Calculated properties

TlBaTaSe₄ (No. 11) was studied in r²SCAN+rVV10, where its energy above hull equals 13 meV/atom, its cohesive energy equals 4.63 eV/atom, its density equals 6.15 g/cm³ and its formation energy with spin-orbit coupling equals -1.217 eV/atom. Within r²SCAN+rVV10, Cs4CaSn3Br12 (Im-3m) is found to have a formation energy of -1.56 eV per atom. Within r²SCAN+rVV10, Fm-3m Co2FeAl(110) on I4/mmm TiAl3(001) is found to have a work of separation of 3.93 J/m² and a shortest distance across of 2.38 Å. K₃La₂TbS₆ (No. 12) was studied in r2SCAN, where its calculated band gap equals 1.38 eV. ErBi₂O₄Cl (No. 123) was studied in r2SCAN, where its rms displacement at 298 K (Er, c) equals 0.086 Å, its rms displacement at 298 K (Er, perpendicular to c) equals 0.069 Å, its rms displacement at 298 K (Bi, c) equals 0.076 Å, its rms displacement at 298 K (Bi, perpendicular to c) equals 0.073 Å, its rms displacement at 298 K (O, c) equals 0.093 Å and its rms displacement at 298 K (O, perpendicular to c) equals 0.078 Å. Within LAK, Ba₂B₁₀O₁₇ (No. 2) is found to have a lattice constant a of 6.740 Å, a lattice constant b of 9.928 Å, a lattice constant c of 10.077 Å, a cell angle α of 76.67 degrees, a cell angle β of 83.10 degrees and a cell angle γ of 73.35 degrees. Within r2SCAN, Ru with Mo in solid solution (900 K) is found to have a free energy of segregation to grain boundaries of -0.131 eV, a segregation energy at the deepest site of -0.124 eV and a volume added per dissolved atom of 1.902 Å³. Mg₆TiO₈ (No. 225) was studied in r2SCAN, where its band gap's slope at 300 K equals -0.56 meV/K, its band gap's zero point shift equals -848 meV, its band gap's shift at 300 K equals -908 meV, its band gap's change from 0 to 300 K equals -60 meV and its mean electronic permittivity equals 3.30. Within r²SCAN+U, Ag2MnF8 (P-3m1) is found to have a field gradient Vzz (Ag) of 23.0 ×10²¹ V/m², a field gradient's asymmetry (Ag) of 0.00, a field gradient Vzz (Mn) of 0.86 ×10²¹ V/m², a field gradient's asymmetry (Mn) of 0.00, a quadrupole coupling size (Mn) of 6.89 MHz and a highest NQR line (Mn) of 2.07 MHz. Within r2SCAN, Ru3RhGa4 (Pmmm) is found to have a mean Bader basin volume (Ru) of 16.2 Å³, a mean Bader basin volume (Rh) of 16.2 Å³ and a mean Bader basin volume (Ga) of 10.7 Å³. Sr₂Si₅N₈ (No. 31) was studied in r2SCAN, where its hole mass (along a) equals 0.95 m_e, its hole mass (along b) equals 2.4 m_e and its hole mass (along c) equals 5.1 m_e. In4AlGaP2As4 (Cm) (+1.5% biaxial strain in the (001) plane) was studied in PBEsol, where its lowest optical phonon at the zone centre (negative if imaginary) equals 42.77 cm⁻¹. Within HSE06, Ti2MnIr2CuGa2 (P-4m2) is found to have a formation energy of -0.55 eV per atom. Within r2SCAN, Ca₈Pt₂Ga (No. 12) is found to have a resistivity times mean free path along worst axis of 33.6 ×10⁻¹⁶ Ω m². Within r2SCAN, θ-Al₂O₃ (at a temperature of 300 K) is found to have a cubic forces at classical thermal displacements percent of harmonic of 12, a four phonon percent of heat carrying phonons scattering of 3 and a tunnelling percent of conductivity of 1. Sr₂Ca₂CoFe₃O₁₂ (No. 6) was studied in r²SCAN+U, where its mean Bader charge (Sr) equals 1.62 e, its mean Bader charge (Ca) equals 1.63 e, its mean Bader charge (Co) equals 1.77 e, its mean Bader charge (Fe) equals 1.97 e and its mean Bader charge (O) equals -1.18 e. The Sr(3d) photoemission peak of SrAl₂ (No. 74) (reference: strontium, in space group 225) was studied in r2SCAN, where its binding energy from the Fermi level equals 133.28 eV, its binding energy shift equals -0.92 eV, its initial state part of the shift equals -1.02 eV and its screening part of the shift equals 0.10 eV. SrGa₄O₇ (No. 31) was studied in r2SCAN, where its electron mass (along c) equals 0.36 m_e, its electron mass (along b) equals 0.36 m_e and its electron mass (along a) equals 0.37 m_e. Within r²SCAN+rVV10, Ge2TeSe (R3m) (temperature: 300) is found to have a lattice thermal conductivity in its best direction at 300 K by the Boltzmann equation in r2SCAN of 2.88 W/(m K), a mean lattice thermal conductivity with one isotope of each element at 300 K by the Boltzmann equation in r2SCAN of 2.42 W/(m K), a share of the heat-carrying phonons' scattering that is by four-phonon collisions at 300 K by the Boltzmann equation in r2SCAN of 10.8 %, a free path beyond which half of the heat is carried at 300 K by the Boltzmann equation in r2SCAN of 9.6 nm, a lattice thermal conductivity along a at 300 K by the Boltzmann equation in r2SCAN of 2.88 W/(m K) and a lattice thermal conductivity along b at 300 K by the Boltzmann equation in r2SCAN of 2.88 W/(m K). In experiments on Ge2TeSe (alloy, R3m), the thermal conductivity is 1 W/(m K) (300 K, less the electrons' part). Within r²SCAN+rVV10, BeC₄O₄·4H₂O (No. 63) is found to have an energy above hull of 150 meV/atom, a cohesive energy of 4.69 eV/atom and a density of 1.57 g/cm³. Within r2SCAN, Sc₃Ir₂Zn₃ (No. 189) is found to have a mean Bader basin volume (Sc) of 10.8 Å³, a mean Bader basin volume (Ir) of 25.8 Å³ and a mean Bader basin volume (Zn) of 19.3 Å³. Within HSE06, Cs3Cd2PuCl9 (P-3m1) is found to have a calculated band gap of 0.00 eV. a NiSi₂(111) [Fm-3m]/Bi₂Ti₄O₁₁(20-1) [C2/c] stack was studied in r²SCAN+rVV10, where its shortest distance across equals 1.67 Å and its interface dipole equals 0.73 eV. Within r²SCAN+D3(BJ), CuCOBr (No. 31) is found to have a lowest optical phonon at the zone centre (negative if imaginary) of 57.10 cm⁻¹. Within r²SCAN shifted to the HSE06 gap + SOC, Ba4Bi2O (I4/mmm) is found to have a calculated onset above band gap of 0.09 eV, an onset of direct absorption at 10 per μm of 1.67 eV, a direct absorption at 589 nm of 26 per μm and an efficiency of an ideal solar cell 0.5 μm thick by direct absorption of 15.3 %. Ca₄IrO₆ (No. 167) was studied in r2SCAN, where its thermal expansion at 300 K (a) equals 11.7 ppm/K, its thermal expansion at 300 K (b) equals 11.7 ppm/K and its thermal expansion at 300 K (c) equals 14.8 ppm/K. Al_Zr in ZrSnF₆ (No. 13) was studied in r²SCAN+rVV10 with HSE06 band edges (remark: further charges may be stable), where its emission width at 300 K (electron capture at charge 0) equals 0.80 eV. W₃BC (No. 63) was studied in r2SCAN, where its states at the Fermi level per eV per atom of its element (W 5d) equals 0.52, its states at the Fermi level per eV per atom of its element (B 2p) equals 0.093 and its states at the Fermi level per eV per atom of its element (C 2p) equals 0.11. ordered Mg₀.₁₂₅Zn₀.₈₇₅O (No. 156) (under biaxial strain of +3% in the (0001) plane) was studied in PBEsol, where its lowest optical phonon at the zone centre (negative if imaginary) equals 87.88 cm⁻¹. Cs₂NaVF₆ (No. 12) was studied in r²SCAN+U, where its mean on site force constant (Cs) equals 39 N/m, its mean on site force constant (Na) equals 64 N/m, its mean on site force constant (V) equals 409 N/m and its mean on site force constant (F) equals 89 N/m. Agᵢ in a-O₀.₆₂₅Al₀.₂₅Hf₀.₁₂₅ (site-averaged) was studied in HSE06 (remark: this method missed its lab check; a learned potential made the glass; often inside a band), where its vertical level above valence band (charge +2 to +3) equals -0.67 eV, its vertical level below conduction band (charge +2 to +3) equals 6.45 eV, its vertical level above valence band (charge +1 to +2) equals -0.20 eV and its vertical level below conduction band (charge +1 to +2) equals 5.98 eV. The (10-10) surface of Ta2Nb3Mo2 (R-3m) was studied in r2SCAN, where its surface energy equals 2.91 J/m².